DFT results

ScNiSb (F-43m, cubic), on the lattice of ScPdSb; PBEsol; largest spin moment on one atom 0.000 μB
VS2, two-dimensional structure; PBE+D3(BJ); largest spin moment on one atom 0.868 μB
Sr2SnRuO6 (I4/m); r2SCAN+rVV10; largest spin moment on one atom 1.521 μB
H2NiO2 (P-3m1, trigonal), +1.5% biaxial strain in the (0001) plane; r2SCAN+rVV10; largest spin moment on one atom 1.690 μB; energy relative to the unstrained cell 2.301 meV/atom; mean in-plane stress, positive in tension 3.600 GPa; vs observed: unstrained H2NiO2 (beta, brucite type, P-3m1): ordered moment 2 μB (powder, for Ni, neutron diffraction)